Simulation summary

We ran GGA-PBEsol on Ti3Co2IrRh3Al3 (Imm2) and found that its DOS near E_F (about ±0.4 eV) is 0.500 states/eV per atom, its Hill shear modulus is 93.24 GPa, its VRH Young's modulus is 244.4 GPa, its maximum zone-centre vibrational frequency of the computational cell is 354.5 cm-1, its ΔE_mix vs. I-4m2 TiIrRhAl and I-4m2 TiCoRhAl is 4.776 meV atom⁻¹ and its polycrystalline Poisson's ratio ν (Hill average) is 0.311.
When Zr2Ti4N3S3 (C2/c) is calculated with r2SCAN meta-GGA, the V_zz(Zr) is -1.30 ×10²¹ V/m², the zirconium electric field gradient (EFG) asymmetry parameter is 0.95, the magnitude of C_Q(Zr) is 5.55 MHz and the highest-frequency Zr NQR line is 1.48 MHz.
We ran r2SCAN meta-GGA on CaInMgPt (Amm2) and found that its magnitude of C_Q(In) is 51.5 MHz and its highest-frequency In NQR line is 8.18 MHz.
When IrNi2Sc8 (C2/m) is calculated with r2SCAN meta-GGA, the avg. Im ε_inter for λ from 800 to 2500 nm is 29.
When ordered Hf0.5Ti0.5S2 (C2/m) is calculated with HSE06 + SOC, the Seebeck coefficient along the maximum-conductivity direction at zero doping and T = 600 K is -347 μV/K, the Seebeck coefficient along the maximum-conductivity direction at zero doping and T = 900 K is -196 μV/K, the Seebeck coefficient S of the undoped material at 600 K along the axis of second-highest conductivity is 108 μV/K, the Seebeck coefficient S of the undoped material at 900 K along the axis of second-highest conductivity is 52 μV/K, the Seebeck coefficient S of the undoped material at 600 K along the principal axis of lowest conductivity is 780 μV/K and the Seebeck coefficient S of the undoped material at 900 K along the principal axis of lowest conductivity is 632 μV/K.
We ran r²SCAN+U on F6MnRb2Sr (Fm-3m) and found that its effective density of states in the valence band at room temperature is 1.3e+21 cm⁻³ and its energy separation to the next valence band of the same spin is 0.00 eV.
When Cu2K2NpS4 (C2/m) is calculated with r2SCAN meta-GGA, the DOS effective mass m_d* of the conduction band is 2.8 m_0, the 300 K effective density of conduction-band states N_C is 1.2e+20 cm⁻³, the energy separation to the next conduction band of the same spin is 0.01 eV, the energy separation to the opposite-spin conduction band minimum is 0.74 eV, the m_h is 1.1 m_0 and the density-of-states mass m_d* for holes is 1.9 m_0.
When MnO3Sr (cubic perovskite, Pm-3m) is measured, the electronic permittivity is 7.6 (ceramic, 300 K, infrared reflectivity above the phonon frequencies). We ran r²SCAN+U shifted to the HSE06 gap on MnO3Sr (C2/c) and found that its long-wavelength index of refraction is 2.16, its optical permittivity ε_opt is 4.65, its refractive index at 589 nm is 2.24, its long-wavelength birefringence is 0.270, its 589 nm birefringence is 0.317 and its Abbe's number is 19.